BLYP gives body-centered cubic V a theoretical band-gap energy of 0.00 eV. Experiment gives it a band gap of 0 eV (a metal, no gap). PBE+D3(BJ) predicts that a (001) slab of low cristobalite (O2Si) (10.6 Å film) has a theoretical lowest direct band-gap energy E_dir of 3.962 eV. Measurements on bulk O2Si (P42/mnm) find an optical gap of 8.75 eV (single crystal, 290 K, optical absorption threshold). DFT (r2SCAN) gives EuIr2Si2 [I4/mmm] a B_0 of 144 GPa. DFT (r2SCAN) predicts that B3CMg2 [P-6m2] has a solar absorptivity of a planar surface of 40 %, a Q_LSP (−ε′/ε″) at 633 nm of 1.00, a R at 633 nm of 58 %, a light transmittance τ_v of a layer of thickness 10 nm under daylight illumination of 64 % and a polarization contrast in reflectance at 633 nm of 13 points.